DFT results

LDA (VWN) run on wurtzite BeTe in P63mc (remark: doubtful) finished: me* = 0.36 m_0
GGA-PBE run on sc As finished: total magnetic moment per atom = 0.00 μ_B/atom
VASP (PBEsol with hybrid band edges) run on GaP doped to 10^17.7 cm⁻³ with carbon and heat-treated at 500 °C following growth at 700 °C in 10^−2 bar of hydrogen with the anion chemical potential a fraction 0.2 of the way from the anion-poor to the anion-rich limit finished: log₁₀ of the free-hole density nh in cm⁻³ = 17.49, base-10 logarithm of the compensating charge per cubic centimeter = 16.7, solute supersaturation Δμ = 1.17 eV
r²SCAN run on MoN (molybdenum nitride) in R-3m finished: average volume per atom = 10.0 Å³/atom [experiment: MoN (P63mc): volume = 10.01 Å³/atom (diffraction)]